Computed values

Within GGA-PBE, AlMo3 (P4/mmm) is found to have a softest optical mode frequency at q = 0 (negative if unstable) of 148.6 cm^-1. Experimentally, CuAlTe2 (I-42d) has a density of 5.5 g/cm³ (chalcopyrite). Within r2SCAN+rVV10, chalcopyrite copper aluminium ditelluride is found to have a density ρ of 5.30 g cm⁻³, an E<sub>compound</sub> − E<sub>competing</sub> phases of -33 meV atom⁻¹ and a cohesion energy of 3.60 eV/atom. Within r²SCAN, rhodium orthovanadate (RhVO<sub>4</sub>) (Pnc2) is found to have a density ρ of 6.01 g cm⁻³, an E<sub>compound</sub> − E<sub>competing</sub> phases of 7 meV atom⁻¹ and a cohesion energy of 5.42 eV/atom. the lithium strontium niobium sulfide LiSrNbS<sub>4</sub> (I-4) was studied in GGA-PBE, where its density ρ equals 2.96 g cm⁻³, its E<sub>compound</sub> − E<sub>competing</sub> phases equals 57 meV atom⁻¹ and its cohesion energy equals 4.55 eV/atom. Within r²SCAN, intermetallic CsPtPb (F-43m) is found to have a density ρ of 7.49 g cm⁻³ and a cohesion energy of 3.27 eV/atom. Within GGA-PBE, intermetallic MnCoPd<sub>2</sub> (1 1 0) (Pmmm) (8.9 Å thick) is found to have a DOS within ~0.2 eV of E<sub>F</sub> of 0.996 states/eV per atom, a spin polarisation of the electronic states near the Fermi level of -65.79 % and a largest single-site spin moment (m<sub>max</sub>) of 3.966 μB. Measurements on K2PdP2 (Cmcm) find a density of 3.142 g/cm³ (K2PdAs2 type, X-ray). Within r²SCAN, K2PdP2 (Cmcm) is found to have a density ρ of 3.33 g cm⁻³, an E<sub>compound</sub> − E<sub>competing</sub> phases of 207 meV atom⁻¹, a cohesion energy of 2.95 eV/atom and a D(E<sub>F</sub>) of 0.54 per eV per atom. Within r²SCAN, K2NaSn3Bi3 (P63mc) (no spin) is found to have an E<sub>form</sub> of -0.31 eV/atom. Within r2SCAN+rVV10, intermetallic Li<sub>2</sub>PbBi (Fm-3m) is found to have a photon-energy span of the optically clear window above the lowest-lying plasmon mode of 0.00 eV, a width of the spectral range with hyperbolic behavior of 0.00 eV, a CIELAB chroma of 1, a perceptual lightness L* of 95, an a* of -1 and a CIE b* of 1. Within r²SCAN, the cesium aluminum fluoride CsAlF<sub>3</sub> (Fm-3m) is found to have an E<sub>form</sub> of -3.02 eV/atom. Within r²SCAN, GdRh3B2 (P6/mmm) is found to have a bulk modulus B of 218 GPa. Within r²SCAN, double perovskite tricalcium tungstate is found to have a G-modulus of 70 GPa and a Young's modulus of elasticity of 177 GPa. Experiment gives Cs2LiYCl6 (Fm-3m) a band gap of 7.5 eV (estimate from optical spectroscopy). caesium lithium yttrium chloride (Cs<sub>2</sub>LiYCl<sub>6</sub>) (P-3m1) was studied in HSE, where its calculated direct band gap equals 6.36 eV. Ba2AsH (R-3m) (temperature: 300) was studied in PET-OMat, anharmonic (SCPH), static frequency at 300 K, on a structure that the potential relaxed and DFT didn't, where its static frequency of the lowest-lying zone-centre optic mode at 300 K by SCPH with a machine-learning interatomic potential equals 63 cm^-1. Within PET-OMat-S+D3(BJ) (machine-learned potential), the yttrium scandium indium nitride YScIn<sub>2</sub>N<sub>4</sub> (P4mm) is found to have an E<sub>form</sub> of -0.92 eV/atom. Within AM05, B2 CoGa (uniaxial strain ε = -3.6% along [110]) is found to have a calculated bandgap energy of 0.00 eV. Within r²SCAN, beryllium (Be) (P6<sub>3</sub>/mmc) (uniaxial strain ε = +1.2% along [0001]) is found to have a DOS within ~0.2 eV of E<sub>F</sub> of 0.054 states/eV per atom, an intraband plasma frequency ω<sub>p</sub> (isotropic average) of 5.686 eV, an ab-plane unscreened plasma frequency of 6.101 eV, a c-axis unscreened plasma energy of 4.749 eV, a direction-averaged ρλ of 20.41 10⁻¹⁶ Ω m² and an in-plane ρλ product of 18.17 10⁻¹⁶ Ω m². As measured, Li2AuGa (F-43m) has a volume of 14.81 Å³/atom (diffraction). intermetallic Li<sub>2</sub>AuGa (F-43m) was studied in PET-OMAD-S (machine-learned potential), where its atomic volume equals 14.4 Å^3/atom. intermetallic AuZn (Pm-3m) (constrained to the CuZn lattice) was studied in WC, where its DOS within ~0.2 eV of E<sub>F</sub> equals 0.195 states/eV per atom and its mean carrier speed at the Fermi energy equals 16.31 10⁵ m/s. intermetallic NaLiBi<sub>2</sub> (P4/mmm) was studied in PET-OMAD, quasi-harmonic to first order (on a structure that the potential relaxed and DFT didn't), where its orientationally averaged coefficient of linear thermal expansion α at 300 K from a machine-learned interatomic potential equals 24.2 10⁻⁶/K, its mean Grüneisen constant at 300 K using a machine-learned force field equals 1.47, its a-axis CTE at 300 K (MLIP) equals 17.4 10⁻⁶/K, its coefficient of thermal expansion in the b direction at 300 K calculated with a machine learning interatomic potential equals 17.4 10⁻⁶/K and its coefficient of linear thermal expansion parallel to c at 300 K (machine learning force field) equals 37.9 10⁻⁶/K. the potassium sodium copper oxide KNa<sub>2</sub>CuO<sub>2</sub> (I4mm) was studied in r2SCAN+rVV10, where its atomic volume equals 16.5 Å^3/atom. intermetallic TcIrPt (Cmcm) was studied in GGA-PBEsol, where its E<sub>form</sub> equals -0.19 eV/atom. PdAsP (C2) was studied in r²SCAN, where its ε<sub>inf</sub> equals 20.55. Ge with 35% Si, doped with 10^20.12 cm⁻³ Ga and 10^20 cm⁻³ Sn, grown at 550 °C with 10^0 bar of hydrogen was studied in r2SCAN (remark: an upper limit), where its log10 of the compensating charge concentration in cm⁻³ equals 12.